First-principles data

When YMgCu (Cmcm) is calculated with r²SCAN, the volume is 21.2 Å³/atom.
We ran r²SCAN on Fe₁₀CoPd (C2/m) (-1% uniaxial strain along [010]) and found that its volume is 12.0 Å³/atom.
When Cd2HgZnTe4 (Pmm2) is calculated with N12, the volume is 33.1 Å³/atom.
We ran HSE06 on Na₄Li₁₂In₄GeTe₁₂ (I23) and found that its volume is 25.9 Å³/atom.
We ran PBEsol+U on Dy₂CuAu (Fm3̄m) and found that its volume is 21.4 Å³/atom.
We ran PET-OMat-S (machine-learned potential) on ZrTiV₄Mo₆ (C2/m) and found that its volume is 15.4 Å³/atom.
We ran r²SCAN on MoCu (Pmma) and found that its volume is 13.6 Å³/atom.
As measured, InOF (Fddd) has a volume of 12.48 Å³/atom (diffraction). When InOF (Pmmn) is calculated with r²SCAN+rVV10, the volume is 12.7 Å³/atom.
We ran PET-MAD-S 1.6 (machine-learned potential) on Hf₄Ru₅Zn (P4/mmm) and found that its volume is 16.2 Å³/atom.
As measured, Ba6SbB3S12 (P21/c) has a volume of 25.59 Å³/atom (293 K, diffraction). When Ba₆SbB₃S₁₂ (P2₁/c) is calculated with optB88-vdW, the volume is 25.6 Å³/atom.
When BaAlGaB₂O₇ (R3) (+1.2% uniaxial strain along [11-20]) is calculated with PET-OMat-S (machine-learned potential), the volume is 15.8 Å³/atom.
We ran PET-OMAD-S+D3(BJ) (machine-learned potential) on MgLu₂HfO₆ (R3̄) and found that its volume is 12.3 Å³/atom.
We ran r²SCAN+rVV10 on NaGaGe₂Se₆ (Cc) and found that its volume is 27.1 Å³/atom.
We ran HSE06 on Ru2TiGe (Fm-3m) and found that its volume is 13.6 Å³/atom.
When AgPN₂ (I4̄2d) is calculated with r²SCANh, the volume is 11.0 Å³/atom.
When SnGe₃O₄ (R3̄m) is calculated with SevenNet-0 (machine-learned potential) (remark: doubtful: it relaxed to a cell whose proportions differ from the given one's by over 8%), the volume is 16.6 Å³/atom.
When Ni₆Au₂Sn₄BiSb (P1) is calculated with r²SCAN, the volume is 17.6 Å³/atom.
In the lab, CsCdAuS2 (Cmme) shows a volume of 27.93 Å³/atom (diffraction). When CsCdAuS₂ (Cmme) is calculated with HSEsol, the volume is 27.8 Å³/atom.
In the lab, YGa (Cmcm) shows a volume of 23.79 Å³/atom (diffraction). We ran vdW-DF2 on YGa (Cmcm) and found that its volume is 25.5 Å³/atom.
We ran MACE-MPA-0 (machine-learned potential) on Mg2Zn3S5 (Imm2) (+1% uniaxial strain along [010]) and found that its volume is 21.4 Å³/atom.
We ran r²SCAN+rVV10 on Rb₃Y₂PaS₆ (C2/m) and found that its volume is 27.1 Å³/atom.
We ran r²SCAN+rVV10 on Sr₂CaTe₃ (P3̄m1) and found that its volume is 35.3 Å³/atom.
When Be₄Te₃O (P4̄3m) is calculated with r²SCANh, the volume is 17.6 Å³/atom.
We ran r²SCAN on FePSe (P2₁/c) (+1.5% uniaxial strain along [001]) and found that its volume is 14.6 Å³/atom.
When LaScTa₂O₈ (C2) is calculated with MACE-MPA-0 (machine-learned potential), the volume is 12.8 Å³/atom.
When NaCuUSe₄ (P2₁/m) is calculated with r²SCAN, the volume is 24.0 Å³/atom.
We ran PET-OMAD-S (machine-learned potential) on Sn₄SiCGe₄ (P1) (-1% biaxial strain in the (001) plane) and found that its volume is 23.4 Å³/atom.
When Rb₂CsRhF₆ (Fm3̄m) is calculated with PET-OMat-S+D3(BJ) (machine-learned potential), the volume is 21.1 Å³/atom.
As measured, K2UO4 (I4/mmm) has a volume of 17.62 Å³/atom (diffraction). We ran SevenNet-l3i5 (machine-learned potential) on K₂UO₄ (Cmmm) and found that its volume is 21.8 Å³/atom.
Experimentally, Sr4Bi6Se13 (P21/m) has a volume of 28.90 Å³/atom (293 K, diffraction). We ran r²SCAN+rVV10 on Sr₄Bi₆Se₁₃ (P2₁/m) and found that its volume is 29.0 Å³/atom.
When YMgCo4 (F-43m) is calculated with r²SCAN, the volume is 14.4 Å³/atom.
We ran GGA-PBEsol on Nb₄Mo₃Ni₂ (P3̄m1) (-0.75% uniaxial strain along [1-100]) and found that its volume is 15.3 Å³/atom.